formula; space group; system; method; remark; result; lab value
MnBaRbO4(210); Pnma; O-terminated, with O beneath; r2SCAN+U; -; theoretical energy gap at the surface 1.79 eV; -
Y8AsTe4S3; R-3m; -; r2SCAN+rVV10; -; "modulus of rigidity (G) 46.7 GPa; tensile modulus 117 GPa; Poisson's ratio σ 0.25; theoretical density 5.72 g/cc; bulk modulus (K) 79.1 GPa; A_U 1.1"; -
Sc2V2Ge2C; I4/mmm; -; r2SCAN; -; "mean Bader basin volume V_Bader of Sc 11.6 Å^3; mean Bader basin volume V_Bader of V 10.2 Å^3; mean Bader basin volume V_Bader of Ge 27.5 Å^3; mean Bader basin volume V_Bader of C 11.7 Å^3"; -
As21Ge41Se16Te22 glass; -; -; r2SCAN+rVV10; "a learned potential made the glass; its conductivities tend to be high"; "Cahill-Pohl minimum thermal conductivity at 300 K 0.35 W m-1 K-1; high-T Cahill-Watson-Pohl minimum thermal conductivity 0.35 W m-1 K-1; longitudinal elastic wave speed 2.78 km s⁻¹; S-wave velocity 1.53 km s⁻¹"; -
HgZnSe2; Pmn21; -; r2SCAN + SOC; The undoped crystal's own electrons and holes change the coefficient by 10 μV/K or more up to 10¹⁹ per cm³ at 600 K and up to 10¹⁹ at 900 K, and the second set's often at heavier doping and lower temperature too. Those values, of which some even have their sign reversed, hang on the gap, and on giving electrons and holes the same relaxation time. r2SCAN usually makes a gap too narrow; "Seebeck coefficient S_a of the undoped material at 600 K -124 μV K⁻¹; Seebeck coefficient S_a of the undoped material at 900 K -80 μV K⁻¹; intrinsic b-axis thermopower at 900 K -212 μV K⁻¹"; -
C4H4O5N; P-1; -; r2SCAN+rVV10 shifted to the HSE06 gap; -; "optical absorption edge at 1 μm⁻¹ (direct transitions only) 4.14 eV; theoretical absorption threshold measured from the band-gap energy 0.06 eV; optical absorption edge at 10 μm⁻¹ (direct transitions only) 4.47 eV; coefficient of direct absorption for 589 nm light 0.00 per μm; maximum theoretical PV efficiency for a 0.5-micrometer-thick absorber (direct absorption only) 0.0 %"; -
Ba2TaNb4O9; P4/mmm; -; r2SCAN; -; "450 nm reflectance 23 %; 550 nm reflectance 37 %; 633 nm reflectance 31 %; 650 nm reflectance 31 %"; -
AlGaIn2SbP3; P1; -; PBEsol; -; theoretical electronic band gap 0.70 eV; -
Ti2TeS3; Pm; -; r2SCAN+rVV10; -; "450 nm reflectance 34 %; 550 nm reflectance 37 %; 633 nm reflectance 40 %; 650 nm reflectance 42 %"; -
Mg4RbAs3; P4/mmm; -; HSE03; -; theoretical minimum direct band gap 1.789 eV; -
F-43m AlAs(110) on F-43m InP(110); -; -; r2SCAN+rVV10 with dielectric-dependent hybrid r2SCAN band edges; this method missed its lab check; conduction band step from InP to AlAs 0.44 eV; -
rhombohedral SrSn2As2(0001) on a cubic TmAu(111) substrate; -; -; r2SCAN+rVV10; -; "W_sep 1.79 J/m²; minimum atom–atom distance between film and substrate 2.72 Å; Φ(SrSn2As2) − Φ(TmAu) 1.14 eV"; -
Sn3Np; Pm-3m; +4.5% equibiaxial strain in (001); HSE06; -; "electronic density of states near the Fermi level (within about 0.4 eV) 0.529 states/eV per atom; largest atomic spin magnetic moment 3.924 Bohr magnetons"; unstrained Sn3Np (Pm-3m): ordered moment 0.28 μB (for Np)
PuPbO4; Pbcm; -; r2SCAN; -; "hole effective mass along the c axis 4.4 m₀; hole mass along the a-axis 27 m₀; hole mass along the b-axis 28 m₀"; -
P6/mmm ThNi2(10-11) on R-3m B6O(01-12); -; -; r2SCAN+rVV10; this method failed a lab check: work of separation; W_sep 3.57 J/m²; -
Bi2CeAg3; P-3m1; -; PBEsol; -; lowest Γ-point phonon frequency excluding acoustic modes (imaginary reported as negative) 51.42 cm^-1; -
Zr3SiO8; I-42m; -; PBEsol; -; "reciprocal of the direction-averaged inverse hole effective mass 2.024 m₀; polycrystalline shear modulus in the Voigt-Reuss-Hill approximation 39.66 GPa; modulus of elasticity (Hill average) 112.4 GPa; C11 365.9 GPa; C12 220.7 GPa"; -
SrSnO3; P21/c; -; r2SCAN; -; "electron effective mass m_e* at 7° to [10−1] 0.38 m₀; m_e* perpendicular to that axis 0.35 m₀"; -
marcasite-type ruthenium diantimonide; -; -; B3LYP; -; Debye characteristic temperature 365 K; Debye temperature 359 K (single crystal, calorimetric, specific heat)
Ru5ZnSi4; P4/mmm; -; r2SCAN; -; "450 nm reflectance 41 %; 550 nm reflectance 36 %; 633 nm reflectance 38 %; 650 nm reflectance 39 %"; -
Rb2K3NaCl6; C2/m; -; r2SCAN+rVV10; -; "[101] hole mass 4.3 m₀; hole mass along the b-axis 4.6 m₀; [10−1] hole mass 5.8 m₀"; -
TaBa2O4; I4/mmm; -; r2SCAN; -; resistivity–mean free path product along the worst axis 35.1 ×10⁻¹⁶ Ω m²; -
Sb(0001) deposited on Si2N2O(010); -; -; r2SCAN+rVV10; -; film–substrate separation 2.09 Å; -
GdTl3Br6; P21/c; -; r2SCAN+rVV10; -; ΔE_f -1.42 eV/atom; -
manganese orthostannate; Imma; -; r2SCAN+U; -; "rms displacement of O along the a axis at 298 K 0.082 Å; square root of the b-axis mean-square displacement of O at 298 K 0.076 Å; square root of the c-axis mean-square displacement (MSD) of O at 298 K 0.078 Å"; -
GdLiO2(001); Pnma; 7.9 Å thick film; PBEsol+SOC; -; surface energy γ 1.80 J/m²; -
Sn7GaSi6Ge10; P1; well-separated dopants; SOGGA; doubtful; electronic density of states near the Fermi level (within about 0.4 eV) 0.126 states/eV per atom; -
GeH/Bi2Te3 van der Waals heterostructure; -; -; r2SCAN+rVV10; -; "interlayer binding energy 8.46 meV/Å²; interfacial distance 2.87 Å; interfacial dipole -0.00743 eV"; -
PdRh2Ta; P4/mmm; -; r2SCAN; -; "real part ε_1 of the complex permittivity for 633 nm light 23; imaginary part of the dielectric function at 633 nm 38"; -
CdPbF4; P4/mmm; -; mBEEF; -; reciprocal of the direction-averaged inverse hole effective mass 2.448 m₀; -
argentic fluoride; Pbcn; -; r2SCAN+rVV10; -; spacing between the uppermost valence band and the next one of like spin 0.00 eV; -
CaLaMnTiO6; Pc; -; r2SCAN+U; -; theoretical density 5.35 g/cc; -